DFT results

formula & space group & system & experiment & method & remark & result \\
\hline
Mn3FeB3C & Pm & - & - & HISS & - & density of states within about 0.2 eV of the Fermi level 0.183 states/eV per atom; spin polarisation near the Fermi level -7.92 %; largest spin moment on one atom 3.137 μB \\
Cu2GeS3 & Imm2 & -2.25% uniaxial strain along [010] & - & MACE-MPA-0 (machine-learned potential) & - & energy relative to the unstrained cell 2.738 meV/atom; uniaxial stress, positive in tension -2.079 GPa \\
SrMg8Ir4 & I4/mmm & - & - & r²SCAN & - & bulk modulus 92 GPa \\
MoPt & Pmma & +2.4% shear strain between [010] and [001] & - & r²SCAN & - & lowest optical phonon at the zone centre (negative if imaginary) 94.03 cm⁻¹ \\
NH4AlF4(102) & P42/mbc & terminated by half a plane of F over HF2, half a plane of F and 3 H, from the bulk band edges & - & HSE06 & - & surface ionization energy 10.44 eV \\
MgCdSe2 & P-4m2 & cadmium on the selenium site (Cd_Se) & - & r2SCAN+rVV10 with HSE06 band edges & further charges may be stable & zero phonon line (hole capture at charge +1) 1.63 eV; relaxation energy (hole capture at charge +1) 0.51 eV; mean phonon energy (hole capture at charge +1) 16 meV; classical barrier to nonradiative capture (hole capture at charge +1) 0.62 eV; emission peak if radiative (hole capture at charge +1) 1.12 eV; emission width at 300 K (hole capture at charge +1) 0.39 eV \\
ZnTlAs3O6 & R3 & - & - & HSE06 & without LO-TO splitting & top optical phonon 832 cm⁻¹ \\
Ba5WN5 & C2/m & - & - & r2SCAN+rVV10 shifted to the HSE06 gap & - & calculated onset above band gap 0.10 eV; onset of direct absorption at 10 per μm 0.66 eV; direct absorption at 589 nm 9.7 per μm; efficiency of an ideal solar cell 0.5 μm thick by direct absorption 15.2 % \\
Mg4(CN2)N2(210) & Pnma & terminated by Mg over 2 N, from the bulk band edges & - & r²SCAN & - & surface electron affinity 1.65 eV \\
Nb2Ru3Zn2 & C2/m & 99Ru Mössbauer spectrum & - & r²SCAN & - & mean isomer shift against Ru metal -0.18 mm/s \\
orthorhombic LaInO3(100)/hexagonal LaSeF(10-12) & - & - & - & r2SCAN+rVV10 with HSE06 band edges & - & valence offset (film less substrate) -1.38 eV; conduction offset (film less substrate) 0.52 eV \\
HfCrP & P-62m & - & - & r²SCAN & - & site moments (Hf) -0.15 μB; site moments (Cr) 2.21 μB \\
MnAlBO4 & Pnma & - & - & r2SCAN+U & - & energy of formation -2.78 eV per atom \\
SrInBi4 & Cmcm & - & - & r2SCAN+rVV10 & - & interband ε2 (3 eV) 8.1; interband ε2 (5 eV) 5.1 \\
Mg2As2O5 & P-1 & - & - & r2SCAN shifted to the HSE06 gap & - & refractive index at long wavelengths 1.86; electronic permittivity 3.45; refractive index at 589 nm 1.90; birefringence at long wavelengths 0.044; birefringence at 589 nm 0.052; Abbe number 30 \\
PbO & Fmm2 & - & PbO (P4/nmm): smallest direct gap 2.84 eV (300 K, optical absorption); PbO (phase not stated): band gap 2.8 eV & HSE06 & - & calculated least direct gap 2.98 eV; calculated band gap with spin-orbit coupling 2.57 eV; calculated least direct gap with spin-orbit coupling 2.83 eV \\